First-principles data

DFT-r2SCAN run on Cs2U2O7 in C2/m finished: volume = 19.9 Å³/atom
DFT-PBEsol run on half-Heusler LuPtSb finished: volume = 22.4 Å³/atom
r²SCAN+D3(BJ) run on indium aluminum phosphide (InAl2P3) in P3m1, #156 finished: volume = 21.8 Å³/atom
HSEsol run on calcium yttrium indium sulfide (Ca2YInS4) in Cmmm, #65 finished: volume = 23.8 Å³/atom
PET-OMat-S (machine-learned potential) run on ordered Hf0.75Zr0.25N in Pm-3m, #221 finished: volume = 11.8 Å³/atom
DFT-PBE run on neodymium tantalum sulfide (NdTaS3) in Pma2, #28 finished: volume = 20.8 Å³/atom
DFT-r2SCAN run on Rh-Hg-Cd compound RhHgCd in I4/mmm, #139 finished: volume = 21.0 Å³/atom
PET-OMat-S (machine-learned potential) run on B20 PtAl in P213 finished: volume = 14.8 Å³/atom
r²SCAN+rVV10 run on O2 Si1 in P21/c, #14 finished: volume = 13.5 Å³/atom [experimental value: O2 Si1 (P3221): volume 12.56 Å³/atom (298 K, diffraction)]
GFN1-xTB (tight binding) run on w-BN in P63mc, #186, 16 GPa finished: volume = 5.7 Å³/atom [experimental value: BN (F-43m) at ambient pressure: volume 5.91 Å³/atom (diffraction)]
DFT-PBE run on hafnium niobium carbide (HfNbC2) in P-3m1, #164 finished: volume = 12.6 Å³/atom
DFT-r2SCAN run on calcium niobium nitride (Ca2NbN3) in P-1, #2 finished: volume = 13.2 Å³/atom
PET-OMAD-S (machine-learned potential) run on CuAu-ordered Ga2AsP in P-4m2 finished: volume = 21.4 Å³/atom
DFT-r2SCAN run on HgCmF5 in P63/mmc finished: volume = 13.7 Å³/atom
DFT-PBEsol run on bismuth iridium telluride (BiIrTe) in Pmn21, #31 finished: volume = 24.1 Å³/atom
PBEsol+D3(BJ) run on rock-salt NaCl in Fm-3m, #225 finished: volume = 20.9 Å³/atom [experimental value: volume 22.43 Å³/atom (298 K, diffraction)]